## NiSi₂(111) with an YF₃(101) overlayer
r²SCAN+rVV10 results
remark: this method missed its lab check
out-of-plane electronic dielectric constant of the film: 2.56

## CrNb₁₅O₁₃ [P4/mmm, No. 123], double counting: following, bands: r2scan, kelvin: 600
r²SCAN+DMFT at 600 K, paramagnetic results
paramagnetic DMFT band gap: 0.0 eV
instantaneous local moment (DFT+DMFT): 2.52 μB

## C₁₂H₃₆Br₂P₄Tc [I4̄2m, No. 121], at 1 GPa
rVV10 results
magnetization M: 0.02 μB/atom

## CaCu₂GaS₄ [I4̄2m, No. 121]
r2SCAN meta-GGA results
nearest-neighbour bond length d(Ga–S): 2.27 Å
nearest-neighbour bond length d(Cu–S): 2.34 Å
nearest-neighbour bond length d(Ca–S): 2.92 Å

## half-Heusler DyPdBi, tellurium-on-bismuth substitution, in the growth that favours it most
r²SCAN with HSE06 band edges results
formation energy E_f of the defect with charge +1 for a Fermi level at the top of the valence band: 0.53 eV
formation energy E_f of the defect with charge 0 for a Fermi level at the top of the valence band: 0.76 eV

## clinoenstatite (MgSiO3) [P21/c], Mg on Si's site, site 4e at 0.05 0.16 0.82
HSE06 hybrid DFT results
ZPL (e⁻ capture at q = -1): 3.83 eV
structural relaxation energy after a defect of charge -1 captures an electron: 1.36 eV
average vibrational quantum for electron capture by a centre of charge -1: 68 meV
Huang–Rhys factor S (lower bound, electron capture, q = -1): 19.9
classical ΔE_b for nonradiative electron capture at charge -1: 1.13 eV
free-to-bound emission peak (radiative electron capture, initial q = -1): 2.48 eV

## CsTlBr₂ [R3̄m, No. 166]
r²SCAN+rVV10 shifted to the HSE06 gap results
long-wavelength refractive index: 1.86
ion-clamped dielectric constant: 3.46
n at 589 nm: 1.91
long-wavelength refractive-index anisotropy: 0.021
birefringence at 589 nm: 0.025
Abbe coefficient: 22

## KSb₄F₁₃ [I4/m, No. 87], hole transport
HSE06 + spin-orbit coupling results
remark: The holes are so heavy that they may hop rather than move in bands, which the calculation assumes
S at carrier concentration 1e+18 cm⁻³ and T = 900 K: 830 μV K⁻¹
S at carrier concentration 1e+19 cm⁻³ and T = 900 K: 631 μV K⁻¹
S at carrier concentration 1e+20 cm⁻³ and T = 900 K: 433 μV K⁻¹
S at carrier concentration 1e+21 cm⁻³ and T = 900 K: 238 μV K⁻¹

## Ba₂Cu₂NpSe₅ [C2/m, No. 12]
r²SCAN+rVV10 shifted to the HSE06 gap results
long-wavelength refractive index: 2.76
ion-clamped dielectric constant: 7.61
n at 589 nm: 2.70
long-wavelength refractive-index anisotropy: 0.313
birefringence at 589 nm: 0.234
direct-transition absorption onset at α = 1 × 10⁴ cm⁻¹: 1.43 eV

## La₂CoPd₃Ge₄ [P4mm, No. 99]
r2SCAN meta-GGA results
reflectivity at 450 nm: 43 %
reflectivity at 550 nm: 43 %
reflectivity at 633 nm: 47 %
reflectivity at 650 nm: 48 %

## NiAs-type PdTe
BEEF-vdW results
volume per atom: 22.6 Å3/atom
measured: volume 21.17 Å³/atom (diffraction)

## Nb₃Fe [Pm3̄n, No. 223]
r2SCAN meta-GGA results
4d orbital population per Nb atom (occupied states): 4.3
DOS-weighted average of E − E_F over occupied Nb 4d states: -2.01 eV
3d orbital population per Fe atom (occupied states): 6.6
DOS-weighted average of E − E_F over occupied Fe 3d states: -2.49 eV

## AgZn2GaO4 [I-42m], Si on Ga's site, in equilibrium with the phases into which the crystal would decompose
r²SCAN with HSE06 band edges results
remark: further charges may be stable
formation energy E_f of the defect with charge +1 for a Fermi level at the top of the valence band: -1.09 eV
formation energy E_f of the defect with charge 0 for a Fermi level at the top of the valence band: 0.52 eV

## PaSbSe₄ [C2/m, No. 12]
r²SCAN+rVV10 results
calculated band-gap energy: 0.93 eV

## CdIn₂Se₄ [I4̄2m, No. 121], at 300 K
r²SCAN+rVV10 results
median heat-carrier MFP: 44 nm
median velocity of the phonons responsible for heat conduction: 1.5 km/s
median τ_ph (heat carriers): 27 ps

## BaTiO₃ [C222₁, No. 20], hydrogen interstitial, in the growth that favours it most
r²SCAN with HSE06 band edges results
remark: further charges may be stable
formation energy E_f of the defect with charge +1 for a Fermi level at the top of the valence band: -1.93 eV
formation energy E_f of the defect with charge 0 for a Fermi level at the top of the valence band: 1.58 eV

## Ni₂GaGe₃ [C222₁, No. 20]
r2SCAN meta-GGA results
second-order elastic constant C11: 235 GPa
second-order elastic constant C12: 74.5 GPa
second-order elastic constant C13: 83.7 GPa
second-order elastic constant C22: 213 GPa
second-order elastic constant C23: 73.9 GPa
second-order elastic constant C33: 235 GPa

## In3AlAs4 [P-43m]
HSE06+D3 results
volume per atom: 25.9 Å3/atom

## Ba₂Pd₄GaSb₃ [P4̄m2, No. 115]
r2SCAN meta-GGA results
DOS at E_F: 0.56 per eV per atom

## Sr3Sc4O9 [R3]
r2SCAN meta-GGA results
rigidity modulus: 63 GPa
Young's modulus: 163 GPa

## GaSb(110)/ZnTe(110) heterostructure
r²SCAN+rVV10 with dielectric-dependent hybrid r²SCAN band edges results
valence band offset ΔE_v (positive if lower in ZnTe): 0.90 eV
measured: the interface of GaSb with ZnTe: valence band offset 0.34 eV (in size, crystalline ZnTe on GaSb(110), photoemission)

## CaU₃P₄ [Cmmm, No. 65]
r2SCAN meta-GGA results
nearest-neighbour bond length d(U–P): 2.80 Å
nearest-neighbour bond length d(Ca–P): 2.90 Å

## AgI₃ [R3̄m, No. 166]
AM05 results
volume per atom: 39.1 Å3/atom

## Fr2NaCmI6 [Fm-3m]
r²SCAN+rVV10 results
shortest Cm–I bond length: 3.05 Å
nearest-neighbour bond length d(Na–I): 3.07 Å
nearest-neighbour bond length d(Fr–I): 4.32 Å

## Sr10Mg5W4MoO30 [P-1]
r2SCAN meta-GGA results
ΔE_f: -3.00 eV atom⁻¹

## Sc₂Pt₃Si₂ [Pbam, No. 55]
r2SCAN meta-GGA results
second-order elastic constant C11: 267 GPa
second-order elastic constant C12: 119 GPa
second-order elastic constant C13: 132 GPa
second-order elastic constant C22: 335 GPa
second-order elastic constant C23: 109 GPa
second-order elastic constant C33: 293 GPa

## PbSnMgTe₃ [C2/c, No. 15], C2 order with 71% unlike pairs
r2SCAN meta-GGA results
remark: doubtful
electron band mass: 0.22 m₀

## Ni₂ZnGa₄ [R3̄m, No. 166]
r2SCAN meta-GGA results
4p orbital population per Ga atom (occupied states): 2.2
DOS-weighted average of E − E_F over occupied Ga 4p states: -3.61 eV

## ScZr₄Co₅ [P4/mmm, No. 123]
DFT (PBEsol) results
stiffness matrix element C13: 107.6 GPa
stiffness matrix element C33: 185.8 GPa
stiffness matrix element C44: 43.87 GPa
highest spin moment of any atom: 0.869 μB
Hill-averaged Poisson ratio: 0.352
longitudinal acoustic velocity (polycrystalline average): 5.068 km/s

## Sc₂InAl₂N₅ [Imm2, No. 44], (010) surface plane, 4.4 Å film
r²SCAN+D3(BJ)-ATM results
CBM depth below vacuum: 2.15 eV

## amorphous C69H13Si11O7 at 2.649 g/cm³
r²SCAN+rVV10 results
remark: a learned potential made the glass
minimum thermal conductivity at 300 K (Cahill-Pohl model): 1.9 W/(m K)
Cahill-Pohl minimum thermal conductivity at high temperature: 3.5 W/(m K)
longitudinal sound speed c_L: 11.6 km/s
transverse sound velocity v_t: 6.72 km/s

## Na2AcPaSe4 [P2/m]
r²SCAN+rVV10 results
volume per atom: 28.0 Å3/atom